{"compound": "Sc2SiGe", "space_group": "Pm", "method": "rMS-RPBEl", "remark": "doubtful: it includes the strain energy of another functional's geometry", "mixing enthalpy with respect to Cmcm ScSi and Cmcm ScGe [meV per atom]": 10.43}
{"compound": "LiPdGa", "space_group": "P-3m1", "method": "DFT (r2SCAN)", "maximum ρλ over the transport axes [×10⁻¹⁶ Ω m²]": 10.5}
{"compound": "Cu6SnO8", "space_group": "Fm-3m", "method": "hybrid DFT (HSE06)", "calculated minimum direct energy gap [eV]": 2.49, "calculated band gap in the presence of spin-orbit coupling [eV]": 2.45}
{"compound": "ScHf2Sb", "space_group": "I-4", "system": "(001) face", "method": "DFT (r2SCAN)", "γ_surf [J m-2]": 1.5}
{"compound": "BaSr2Sn6", "space_group": "P6/mmm", "method": "DFT (r2SCAN)", "real relative permittivity (n² − k²) at 633 nm": -8.9, "imaginary part of the dielectric function at 633 nm": 21}
{"compound": "AgAlSeS", "space_group": "Cc", "system": "(010) surface, ending in S over Al, from the bulk band edges", "method": "hybrid DFT (HSE06)", "surface ionization potential [eV]": 6.6}
{"compound": "dihafnium silicide", "space_group": "I4/mcm", "system": "Cd incorporated on the Si sublattice (CdSi), 25% Cd substitution", "method": "DFT (r2SCAN)", "D(E) averaged from about 0.4 eV below to about 0.4 eV above EF [states/eV per atom]": 0.628}
{"compound": "Au2Cd3In", "space_group": "Pmc21", "method": "G₀W₀@r²SCAN", "excited-electron lifetime at 2 eV from one-shot GW [fs]": 12.9, "inelastic mean free path (IMFP) of 2 eV electrons from G₀W₀ [nm]": 12.6, "inelastic mean free path (IMFP) of 5 eV electrons from G₀W₀ [nm]": 2.7, "G0W0 quasiparticle lifetime of holes 2 eV below the Fermi level [fs]": 11.8, "hot-hole inelastic mean free path λh at 2 eV from one-shot GW [nm]": 12.6}
{"compound": "CdSbP", "space_group": "I2_12_12_1", "method": "WC", "calculated E_gap [eV]": 0.0}
{"compound": "Fe4O3F5", "space_group": "Cmcm", "system": "calculated at 600 K", "method": "r²SCAN+U", "third- to second-order force ratio F3/F2 in percent at classical thermal displacements": 26, "Γ_4ph as a percentage of Γ_total for heat-carrying phonons": 15, "wave-like tunneling share of κL in percent": 28}
{"compound": "CdFe6In6SnO21", "space_group": "P63/m", "method": "r²SCAN+U", "net spin moment [μB/atom]": 0.0}
{"compound": "TiVSi2", "space_group": "Immm", "method": "AM05", "D(E) averaged from about 0.2 eV below to about 0.2 eV above EF [states/eV per atom]": 0.622, "mean Fermi velocity ⟨vF⟩ [10⁵ m/s]": 4.154}
{"compound": "Ag12ZnAl6", "space_group": "R-3", "method": "DFT (r2SCAN)", "elastic constant C11 [GPa]": 161, "elastic constant C12 [GPa]": 85.6, "elastic constant C13 [GPa]": 73.6, "elastic constant C33 [GPa]": 178, "elastic constant C44 [GPa]": 30.3, "elastic constant C14 [GPa]": 3.2}
{"compound": "AgPb2Cl6", "space_group": "P4_2/mnm", "method": "r²SCAN+rVV10", "number of electrons in occupied 4d states per Ag atom": 9.7, "occupied Ag 4d band center relative to the Fermi level [eV]": -2.64, "number of electrons in occupied 6s states per Pb atom": 1.9, "occupied Pb 6s band center relative to the Fermi level [eV]": -6.37, "number of electrons in occupied 6p states per Pb atom": 1.3, "number of electrons in occupied 3p states per Cl atom": 5.5}
{"compound": "Cs2K3OsO6", "space_group": "C2/m", "method": "r²SCAN shifted to the HSE06 gap", "static refractive index n(0)": 2.15, "high-frequency dielectric constant": 4.64, "589 nm refractive index": 1.98, "double refraction at long wavelengths": 0.275, "birefringence at 589 nm": 0.500, "photon energy at which the direct absorption coefficient reaches 1 μm⁻¹ [eV]": 1.46}
{"compound": "SrAlGeH", "space_group": "P3m1", "method": "DFT (r2SCAN)", "energy of the nonpolar reference structure relative to the polar phase [meV per atom]": 77.8}
{"compound": "SrNiF4", "space_group": "Cmc2_1", "method": "r²SCAN+U", "maximum local magnetic moment [μB]": 1.73, "magnetization [T]": 0.00, "energy by which FM order is favored over the best competing order [meV per magnetic atom]": -31}
{"compound": "Co2PdGa3", "space_group": "P4/mmm", "method": "DFT (r2SCAN)", "C_abs/V of a small sphere in water (400–700 nm) [μm²/μm³]": 18, "C_abs/V of a small sphere in water (700–1350 nm) [μm²/μm³]": 10}
{"compound": "CsLiCeBr5", "space_group": "C2/c", "method": "hybrid DFT (HSE06)", "magnitude of the largest Ce magnetic moment within atomic spheres [μB]": 0.99}
{"compound": "montroydite (mercury oxide)", "space_group": "Pnma", "method": "HSE06+BSE", "Eb (lowest direct exciton) [eV]": 0.566}
{"compound": "NaFeHfS3", "space_group": "P-1", "method": "r²SCAN shifted to the HSE06 gap", "calculated absorption threshold measured from the band-gap energy [eV]": 0.18, "photon energy at which the direct absorption coefficient reaches 10 μm⁻¹ [eV]": 1.55, "absorption coefficient at 589 nm from direct transitions [per μm]": 12, "maximum theoretical PV efficiency for a 0.5-micrometer-thick absorber (direct absorption only) [%]": 23.8}
{"compound": "high-temperature monoclinic bismuth(III) phosphate", "system": "F incorporated on the O sublattice (FO), Wyckoff position 2e (0.37, 0.25, 0.6), at the chemical potential limit most favorable to the defect", "method": "r²SCAN with HSE06 band edges", "formation energy in the +1 charge state with the Fermi level at the valence band maximum [eV]": -2.44, "formation energy in the 0 charge state with the Fermi level at the valence band maximum [eV]": 2.03, "formation energy in the -1 charge state with the Fermi level at the valence band maximum [eV]": 5.34}
{"compound": "mercuric telluride", "space_group": "P3_221", "system": "-1% biaxial strain parallel to (11-20)", "method": "DFT (PBEsol)", "lowest zone-centre optic mode frequency (negative when imaginary) [cm⁻¹]": 23.16}
{"compound": "KPrSiSe4", "space_group": "P2_1", "method": "r²SCAN+rVV10", "number of electrons in occupied 3p states per K atom": 6.0, "occupied K 3p band center relative to the valence band maximum [eV]": -13.22, "number of electrons in occupied 5d states per Pr atom": 1.8, "number of electrons in occupied 3p states per Si atom": 2.3, "number of electrons in occupied 4p states per Se atom": 4.7, "occupied Se 4p band center relative to the valence band maximum [eV]": -1.81}
{"compound": "MgMn3Rh4", "space_group": "Pmmm", "method": "DFT (r2SCAN)", "average Bader volume per Mg atom [Å³]": 4.9, "average Bader volume per Mn atom [Å³]": 10.6, "average Bader volume per Rh atom [Å³]": 19.0}
{"compound": "(In2O3)0.333(SiO2)0.4(WO3)0.267 glass", "method": "r²SCAN+rVV10", "remark": "a learned potential made the glass", "mass density [g/cm3]": 5.52}
{"compound": "Ba3Sn2MoO9", "space_group": "C2/m", "method": "r²SCAN+U", "electron DOS mass mde [m_e]": 5.3, "effective density of states at the conduction band edge at 300 K [cm⁻³]": 3.1e+20, "gap to the next-higher conduction band in the same spin channel [eV]": 0.57, "hole eff. mass [m_e]": 5.1, "mdh* [m_e]": 3.9, "effective density of states in the valence band at 300 K [cm⁻³]": 2e+20}
{"compound": "pentasilver orthoperiodate", "space_group": "R-3c", "method": "DFT (r2SCAN)", "elastic constant C11 [GPa]": 115, "elastic constant C12 [GPa]": 87.2, "elastic constant C13 [GPa]": 93.5, "elastic constant C33 [GPa]": 152, "elastic constant C44 [GPa]": 17.2, "elastic constant C14 [GPa]": -3.3}
{"compound": "CsS3", "space_group": "P-1", "method": "hybrid DFT (HSE06)", "calculated E_gap [eV]": 2.4}
{"compound": "SnGe3O8", "space_group": "Cmmm", "method": "hybrid DFT (HSE06)", "net spin moment [μB/atom]": 0.0}
{"compound": "Zr2RhZn", "space_group": "P4/mmm", "method": "DFT (r2SCAN)", "volume [A^3/atom]": 18}
{"compound": "α-scandium", "observed": "shear modulus = 29.1 GPa (CRC handbook value), Young's modulus = 75.2 GPa (298 K), Poisson's ratio = 0.279 (hcp, α, 298 K), C11 = 99.3 GPa (hcp, single crystal, 298 K), C12 = 44.8 GPa (single crystal, 300 K), C13 = 29.4 GPa (295 K, measured values compiled by Hearmon)", "method": "revTPSS", "isotropic shear modulus [GPa]": 33.8, "isotropic Young's modulus [GPa]": 84.6, "polycrystalline Poisson's ratio ν": 0.253, "elastic stiffness coefficient c11 [GPa]": 107, "elastic stiffness coefficient c12 [GPa]": 40.5, "elastic stiffness coefficient c13 [GPa]": 28.5}